Calculated properties

amorphous Zn46Ga32Sn22 oxide by r2SCAN with HSE06's shift (remark: a learned potential made the glass) → index of refraction at 633 nm 2.008
(111) double perovskite Ba2ZnMoO6 surface, top layer half a layer of Zn, then BaO3, from the bulk band edges by HSE → VBM depth below vacuum 5.50 eV
(010) Ca3La2Si4 surface (space group P21/c), top layer CaLa, then Si by r²SCAN → scalar surface stress ½ Tr f (positive if tensile) 0.8 N/m
(110) La2Ti2O7 surface (space group C2/m), 17.3 Å thick film by vdW-DF-cx → surface EA 2.06 eV
Na3Sc2NpSe6 (space group C2/m) by r²SCAN → formation energy relative to the convex hull 13 meV atom⁻¹, atomization energy per atom 4.38 eV/atom, crystal density 4.93 g/cm³, formation energy with SOC -1.796 eV/atom
YCuOS (space group P4/nmm) by r2SCAN shifted to the HSE06 gap → ordinary refractive index at 589 nm 2.65, index of refraction along c at a wavelength of 589 nm 2.51
m-HfO2, O monovacancy (V_O) by HSE → magnetic moment (q = +2) 0 Bohr magnetons, magnetic moment (q = +1) 1 Bohr magnetons, magnetic moment (q = 0) 0 Bohr magnetons, magnetic moment (q = -1) 1 Bohr magnetons
Sc3Au4Zn2 (space group C2/m) by r²SCAN → Im ε_inter at ħω = 0.5 eV 77, Im ε_inter at ħω = 0.75 eV 52, Im ε_inter at ħω = 1 eV 33, Im ε_inter at ħω = 1.25 eV 23, Im ε_inter at ħω = 1.5 eV 21, Im ε_inter at ħω = 2 eV 16
Rb3Cd2MnBr9 (space group P-3m1) by r2SCAN+U+rVV10 → hole effective mass m_h* in the (001) plane 0.64 m₀, c-axis hole effective mass 0.70 m₀
TiPdAgIn (space group F-43m) by r²SCAN → occupation n_5s per In atom 1.2, occupied In 5s band center relative to the Fermi level -6.53 eV, occupation n_5p per In atom 2.7, occupied In 5p band center relative to the Fermi level -3.06 eV
P-3m1 NiTe2(0001) on Fm-3m Rb2PtCl6(111) by r2SCAN+rVV10 (remark: this method failed a lab check: work of separation) → work of interfacial separation 0.27 J/m2
RbNaNpBr6 (space group P-31c) by r2SCAN+rVV10 → ΔH_f -1.77 eV/atom
ZnMoO4 (space group P21/c) by r²SCAN → specific heat at constant volume at 298 K 0.500 J/(g K)
Rh3NiB2 (space group C2/m) by N12 (remark: doubtful: it includes the strain energy of another functional's geometry) → ΔH_f -0.35 eV/atom
Hf3VC4 (space group Pm-3m), Ta replacing Hf (Ta_Hf), sublattice concentration 1/12 by HSE → near-Fermi-level density of states (DOS, window half-width ≈ 0.4 eV) 0.219 states/eV per atom
chalcopyrite CdSiP2, -1% (100) biaxial strain by r²SCAN → unit-cell parameter c 10.38 Å, crystal density 3.997 g/cm³, mean NN distance 2.326 Å, shortest bond length from Cd to its first coordination sphere 2.558 Å, longest Cd bond length in the first coordination shell 2.561 Å, (100) out-of-plane strain 0.989 % [measured: unstrained CdSiP2 (I-42d): a = 5.68, c = 10.44 Å; unstrained CdSiP2 (chalcopyrite, I-42d): density = 4 g/cm³]
Rb4AgAuSb2 (space group C2/m) by HSE → calculated energy gap 1.72 eV
ScZrNi2 (space group Fm-3m), at the lattice parameters of ScZrRu2 by TM → near-Fermi-level density of states (DOS, window half-width ≈ 0.2 eV) 0.924 states/eV per atom, ⟨v_F⟩ 3.860 10⁵ m/s, largest on-site spin moment 0.000 Bohr magnetons
AgMoTeO6 (space group P-31c) by r²SCAN → Curie–Weiss temperature -138 K
Rb2Al2P2O (space group C2/m) by r²SCAN → average volume per atom 22.6 Å3/atom
(010) Hf3AlC surface (space group Cmcm) by r²SCAN → surface energy per unit area 2.09 J/m2
C17H11MnN5S2 (space group C2/c) by r2SCAN+rVV10 → calculated direct band gap 1.35 eV
BaSnSiSe4 (space group P21/m) by r2SCAN+rVV10 → ΔH_f -1.07 eV/atom
K2PrSbS4 (space group P21), (001) surface by r2SCAN+rVV10 → surface energy per unit area 0.43 J/m2